## Y2Mg2O5 (space group P-3m1)
PET-MAD, harmonic, on a structure that the potential relaxed and DFT didn't results
MLIP ratio of the top to the bottom of the first phonon gap (1 if gapless): 1
vibrational zero-point energy calculated with a machine learning force field: 65.2 meV per atom
S_vib (298 K, MLIP): 164.7 J/(mol K)

## AgPt6Pd3 (space group P-3m1)
r²SCAN results
energy above the ground-state hull: 17 meV per atom
E_coh: 4.95 eV per atom
electronic DOS g(E_F): 1.46 per eV per atom
Sommerfeld constant without mass enhancement: 34.4 mJ/(mol K²)
D_calc: 17.31 g cm⁻³
DFT+SOC formation energy: -0.030 eV per atom

## AgPt2Mo (space group P4/mmm)
r²SCAN results
energy above the ground-state hull: 48 meV per atom
E_coh: 5.21 eV per atom
electronic DOS g(E_F): 0.56 per eV per atom
Sommerfeld constant without mass enhancement: 5.28 mJ/(mol K²)
D_calc: 15.73 g cm⁻³
DFT+SOC formation energy: -0.231 eV per atom

## RuSrO3 (space group I4/mcm), +1% biaxial strain parallel to (110), zero out-of-plane strain
PBEsol+DMFT results
electronic specific heat coefficient C_el/T: 40.150 mJ/(mol K²)
observed: RuSrO3 (Pnma): Sommerfeld coefficient 30 mJ/(mol K²) (from 1 to 7 K, by relaxation calorimetry, on a polycrystal)

## AlInSc2 (space group Cmmm)
r²SCAN results
energy above the ground-state hull: 22 meV per atom
E_coh: 4.01 eV per atom
electronic DOS g(E_F): 0.54 per eV per atom
Sommerfeld constant without mass enhancement: 5.08 mJ/(mol K²)
D_calc: 4.62 g cm⁻³

## Zn3IrCa3 (space group C2/m)
r²SCAN results
energy above the ground-state hull: 33 meV per atom
E_coh: 2.89 eV per atom
electronic DOS g(E_F): 0.54 per eV per atom
Sommerfeld constant without mass enhancement: 8.96 mJ/(mol K²)
D_calc: 5.15 g cm⁻³
DFT+SOC formation energy: -0.344 eV per atom

## GeTeS glass (atomic ratio Ge:Te:S = 19:74:7)
r2SCAN+rVV10 results
remark: a learned potential made the glass
vibrational entropy at 300 K: 5.74 k_B per atom
energy of zero-point motion: 20.8 meV per atom

## In3CuLa3Ge2 (space group P-62m)
r²SCAN results
energy above the ground-state hull: 37 meV per atom
E_coh: 4.11 eV per atom
electronic DOS g(E_F): 0.57 per eV per atom
Sommerfeld constant without mass enhancement: 12.06 mJ/(mol K²)
D_calc: 7.21 g cm⁻³